{"formula": "monoclinic B2 O6 Pb1 Zn1", "sg": "No. 13", "xc": "HSE06", "calculated energy band gap [eV]": 2.69}
{"formula": "KNi2P2", "sg": "C2/m", "xc": "r2SCAN", "volume-normalised absorption cross-section of a small spherical particle in water over 400–700 nm [μm²/μm³]": 21, "volume-normalised absorption cross-section of a small spherical particle in water over 700–1350 nm [μm²/μm³]": 5.4}
{"formula": "monoclinic Ca1 Cl1 O2 Y1", "sg": "No. 12", "xc": "HSE06", "calculated minimum direct band gap [eV]": 5.51, "calculated Eg (with SOC) [eV]": 5.51}
{"formula": "tetragonal Mo6 Ta1 V1", "sg": "No. 123", "xc": "r2SCAN", "volume-normalised absorption cross-section of a small spherical particle in water over 400–700 nm [μm²/μm³]": 10, "volume-normalised absorption cross-section of a small spherical particle in water over 700–1350 nm [μm²/μm³]": 3.8}
{"formula": "hexagonal Cu3 Pd2 Y1", "sg": "No. 191", "xc": "r2SCAN", "volume [Å^3/atom]": 15.8}
{"formula": "triclinic K2 Li1 Np3 S8", "sg": "No. 1", "xc": "r2SCAN+rVV10", "average atomic basin volume of potassium from Bader analysis [Å3]": 22.8, "average atomic basin volume of lithium from Bader analysis [Å3]": 4.2, "average atomic basin volume of neptunium from Bader analysis [Å3]": 18.9, "average atomic basin volume of sulfur from Bader analysis [Å3]": 34.4}
{"formula": "orthorhombic Al2 Ca5 P6", "sg": "No. 55", "case": "vacancy on the phosphorus sublattice, Wyck. 4h, x/a = 0.01, y/b = 0.41, z/c = 0.5", "xc": "r2SCAN with HSE06 band edges", "remark": "further charges may be stable", "E(+/0) - E_VBM [eV]": 0.66, "E_CBM - E(+/0) [eV]": 0.53, "E(0/-) - E_VBM [eV]": 1.02, "E_CBM - E(0/-) [eV]": 0.17}
{"formula": "hexagonal Cl1 H1 O1 Sr1", "sg": "No. 186", "case": "CB electrons", "xc": "HSE06 with spin–orbit coupling", "thermopower S with 1e+18 carriers/cm³ at 900 K [μV K⁻¹]": -523, "thermopower S with 1e+19 carriers/cm³ at 900 K [μV K⁻¹]": -327, "thermopower S with 1e+20 carriers/cm³ at 900 K [μV K⁻¹]": -148}
{"formula": "monoclinic HfO₂", "sg": "No. 14", "case": "substitutional sulfur on the oxygen site paired with substitutional tin on the hafnium site", "xc": "HSE06", "remark": "the host may rearrange around S_O–Sn_Hf(+6); S_O–Sn_Hf(+6) may not be converged; the host may rearrange around S_O(+6); S_O(+6) may not be converged; a level of S_O–Sn_Hf may be missing", "association energy (energy cost of separating the pair) for S_O⁶⁺ + Sn_Hf⁰ → (S_O–Sn_Hf)⁶⁺ [eV]": 0.31}
{"formula": "orthorhombic La3 Ni2 Si3", "sg": "No. 63", "case": "(001) slab, d_slab = 7.6 Å", "xc": "N12", "D(E) averaged from about 0.2 eV below to about 0.2 eV above EF [states/eV per atom]": 1.335}
{"formula": "cubic Ba1 Br8 Na6", "sg": "No. 225", "xc": "r2SCAN+rVV10", "mean Bader charge on sodium atoms [e]": 0.88, "mean Bader charge on barium atoms [e]": 1.50, "mean Bader charge on bromine atoms [e]": -0.85}
{"formula": "orthorhombic Dy1 Ga1 Ni1", "sg": "No. 62", "xc": "r2SCAN", "absolute value of eQV_zz/h at the gallium nucleus [MHz]": 22.7, "highest Ga NQR frequency [MHz]": 11.3}
{"formula": "tetragonal Al1 Cu2 Ga1 S4", "sg": "No. 121", "case": "absolute temperature 300 K", "xc": "r2SCAN", "lattice contribution to the thermal conductivity parallel to a [W m⁻¹ K⁻¹]": 9.6, "b-axis lattice thermal conductivity [W m⁻¹ K⁻¹]": 9.6, "lattice part of the thermal conductivity along c [W m⁻¹ K⁻¹]": 7.7}
{"formula": "monoclinic As2 Si1 Te3 Y6", "sg": "No. 12", "xc": "r2SCAN+rVV10", "ħω_p [eV]": 3.71, "root-mean-square Fermi velocity [×10⁵ m/s]": 6.64, "resistivity–mean free path product (ρλ) [×10⁻¹⁶ Ω m²]": 24.8, "lowest free-carrier plasma energy [eV]": 3.04, "ħω_p (max) [eV]": 4.07, "ρ × λ (best axis) [×10⁻¹⁶ Ω m²]": 20.8}
{"formula": "LaScO2", "sg": "R-3m", "case": "at 12 GPa", "xc": "HISS", "remark": "without LO-TO splitting", "highest Γ-point phonon frequency [1/cm]": 693}
{"formula": "CaCoNiGe2", "sg": "I-4m2", "case": "(100) surface, 7.9 Å film", "xc": "r2SCAN+rVV10", "D(E) averaged from about 0.2 eV below to about 0.2 eV above EF [states/eV per atom]": 0.518, "DOS spin polarization near EF [%]": 5.37, "max. atomic spin moment ms [Bohr magnetons]": 1.396}
{"formula": "PtS₂(0001) (P3̄m1)/GaS(0001) (P6₃/mmc) heterojunction", "xc": "r2SCAN+rVV10 with HSE06 band edges", "barrier height for holes going from PtS₂ to GaS [eV]": 0.28, "barrier height for electrons going from GaS to PtS₂ [eV]": -0.80}
{"formula": "orthorhombic Ag1 Pt1 S3 Sb1", "sg": "No. 19", "xc": "r2SCAN", "m*h,b [m0]": 0.70, "hole eff. mass (c direction) [m0]": 1.0, "hole mass along the a-axis [m0]": 4.0}
{"formula": "amorphous Sb39S34Se27", "xc": "r2SCAN+rVV10", "remark": "a learned potential made the glass; its conductivities tend to be high", "Cahill-Watson-Pohl minimum thermal conductivity at T = 300 K [W m⁻¹ K⁻¹]": 0.31, "Cahill–Pohl κ_min in the high-temperature limit [W m⁻¹ K⁻¹]": 0.31, "longitudinal sound velocity [km/s]": 2.49, "transverse sound velocity [km/s]": 1.37}
{"formula": "hexagonal Bi5 La3 Y1", "sg": "No. 193", "xc": "r2SCAN+rVV10", "interband part of Im ε(ω) at a photon energy of 3 eV": 16, "interband part of Im ε(ω) at a photon energy of 5 eV": 8.6}
{"formula": "trigonal Be1 Te1", "sg": "No. 164", "xc": "rVV10", "lowest q = 0 optical phonon frequency ν_opt (minus sign if imaginary) [1/cm]": 33.23}
{"formula": "monoclinic Mn1 O3 S1", "sg": "No. 14", "experiment": "Mn1 O3 S1 (phase not stated): density = 4 g/cm³ (298 K)", "xc": "r2SCAN+U", "energy above hull (E_hull) [meV/atom]": 93, "density [g/cc]": 3.31}
{"formula": "glassy O-Al (40 at.% Al, balance O)", "case": "nitrogen at an interstitial site, average over sites", "xc": "HSE06", "remark": "this method failed its lab check; a learned potential made the glass", "Hubbard correlation energy U_eff of the center with charge 0 [eV]": 1.04, "Hubbard correlation energy U_eff of the center with charge -1 [eV]": 0.46, "Hubbard correlation energy U_eff of the center with charge -2 [eV]": 0.28}
{"formula": "Rh4CuIn3", "sg": "P4/mmm", "xc": "r2SCAN", "unscreened free-electron (Drude) plasma energy [eV]": 4.54, "lowest of the three principal unscreened plasma energies [eV]": 4.44, "energy of the lowest plasmon mode [eV]": 12.75, "−ε1/ε2 at 633 nm": 0.07, "percentage of solar radiation absorbed by an opaque slab [%]": 43, "luminous transmittance of a 10 nm thick film [%]": 25}
{"formula": "tetragonal Ca1 Cu1 Ge2 Mn1", "sg": "No. 119", "xc": "PET-OMat-S (machine-learned potential)", "formation energy [eV per atom]": -0.36}
{"formula": "tetragonal Ag4 Ga1", "sg": "No. 87", "xc": "r2SCAN", "elastic constant C16 [GPa]": -15.3}
{"formula": "monoclinic Ag2 Ge1 Hg1 S2 Te2", "sg": "No. 5", "xc": "r2SCAN+rVV10 and r2SCAN", "remark": "signs depend on the cell's orientation", "piezoelectric coefficient d34 [pC/N]": -14.5, "piezoelectric coefficient d36 [pC/N]": 18.0}
{"formula": "rhombohedral S1 Sc2 Zr1", "sg": "No. 160", "xc": "r2SCAN", "interband part of Im ε(ω) at a photon energy of 0.5 eV": 32, "interband part of Im ε(ω) at a photon energy of 0.75 eV": 46, "interband part of Im ε(ω) at a photon energy of 1 eV": 30, "interband part of Im ε(ω) at a photon energy of 1.25 eV": 14, "interband part of Im ε(ω) at a photon energy of 1.5 eV": 20, "interband part of Im ε(ω) at a photon energy of 2 eV": 16}
{"formula": "hanawaltite (Hg₇O₃Cl₂)", "case": "-1% equibiaxial strain in (001)", "experiment": "unstrained Hg7O3Cl2 (Pbcm): volume = 22.02 Å³/atom (diffraction)", "xc": "PBEsol", "volume [Å^3/atom]": 22.1}
{"formula": "orthorhombic Al3 Pd5", "sg": "No. 55", "case": "absolute temperature 300 K", "xc": "r2SCAN", "median heat-carrier MFP [nm]": 11, "median speed of heat-carrying phonons [km/s]": 2.2, "thermal-conductivity-weighted median phonon lifetime [ps]": 4.8}
{"formula": "monoclinic Rb3 Sb2 Sc1 Se6", "sg": "No. 12", "xc": "r2SCAN+rVV10", "energy above hull (E_hull) [meV/atom]": 25, "cohesive energy [eV per atom]": 3.52, "density [g/cc]": 4.81, "E_form (SOC) [eV per atom]": -1.138}
{"formula": "Ni12AlAs3", "sg": "P4/mmm", "xc": "r2SCAN", "3d-projected local density of states at the Fermi level per eV per nickel atom": 0.66, "3p-projected local density of states at the Fermi level per eV per aluminum atom": 0.10, "4s-projected local density of states at the Fermi level per eV per arsenic atom": 0.034, "4p-projected local density of states at the Fermi level per eV per arsenic atom": 0.43}